Computed values

When YNbPd2Se5 (space group #14) is calculated with r2SCAN+rVV10 (remark: the magnetic order is undecided), the magnetic moment per atom is 0.00 Bohr magnetons per atom.

We ran r2SCAN on Cu2InRuO6 (space group #2) and found that its magnetic moment per atom is 0.10 Bohr magnetons per atom.

When Co6GeSi (space group #59) is calculated with r2SCAN, the magnetic moment per atom is 1.07 Bohr magnetons per atom.

We ran HSE06 on Fe3Si (space group Fm-3m) (+2.4% uniaxial strain along [001]) and found that its magnetic moment per atom is 1.99 Bohr magnetons per atom. Experiment gives unstrained Fe3Si (Fm-3m) a net moment of 1.2 μB/atom (roughly).

When SrFe2I8 (space group #12) is calculated with r2SCAN+U+rVV10, the magnetic moment per atom is 0.00 Bohr magnetons per atom.

We ran vdW-DF3-opt2 on Ca2CuO3 (space group #71) (remark: in its own antiferromagnetic order) and found that its magnetic moment per atom is 0.00 Bohr magnetons per atom.

We ran r2SCAN on Zn2TiO4 (space group Imma) and found that its magnetic moment per atom is 0.00 Bohr magnetons per atom.

When NiTaO3 (space group #2) is calculated with r2SCAN+U, the magnetic moment per atom is 0.00 Bohr magnetons per atom.

We ran rev-vdW-DF2 on NiGaO3 (space group #194) (+1% biaxial strain in the (11-20) plane) and found that its magnetic moment per atom is 0.20 Bohr magnetons per atom.

We ran HSE06 on TiFeN (space group P4/nmm) and found that its magnetic moment per atom is 0.96 Bohr magnetons per atom.

We ran r2SCAN+SOC on PrTiGe (space group #129) and found that its magnetic moment per atom is 1.23 Bohr magnetons per atom.

When Zr4BN3 (space group #166) is calculated with r2SCAN, the magnetic moment per atom is 0.00 Bohr magnetons per atom.

When CrMnRu (space group #74) is calculated with r2SCAN, the magnetic moment per atom is 0.19 Bohr magnetons per atom.

We ran r2SCAN on Mn6Ga3C2N (space group #12) and found that its magnetic moment per atom is 0.00 Bohr magnetons per atom.

We ran r2SCAN on CaZnIrO5 (space group C2/c) and found that its magnetic moment per atom is 0.00 Bohr magnetons per atom.

When CsNaMoCl6 (space group P312) (-1.2% biaxial strain in the (0001) plane) is calculated with r2SCAN+rVV10, the magnetic moment per atom is 0.22 Bohr magnetons per atom.

We ran r2SCAN on SrNi6As2 (space group P4/mmm) and found that its magnetic moment per atom is 0.23 Bohr magnetons per atom.

When CoPd5As (space group #123) is calculated with r2SCAN, the magnetic moment per atom is 0.41 Bohr magnetons per atom.

We ran HSE06 on NiCu (space group #221) and found that its magnetic moment per atom is 0.30 Bohr magnetons per atom.

We ran r2SCAN on NiFe3O6 (space group #65) (-1.5% uniaxial strain along [001]) and found that its magnetic moment per atom is 0.52 Bohr magnetons per atom.

When Co3Ni (space group #139) is calculated with r2SCAN, the magnetic moment per atom is 1.55 Bohr magnetons per atom.

When Na2Cu2(P2O7)F2 (space group #15) is calculated with r2SCAN, the magnetic moment per atom is 0.00 Bohr magnetons per atom.

We ran r2SCAN on Ti2Si (space group P6222) and found that its magnetic moment per atom is 0.00 Bohr magnetons per atom.

When Li3Ag3PbBr8 (space group #160) is calculated with r2SCAN+rVV10, the magnetic moment per atom is 0.00 Bohr magnetons per atom.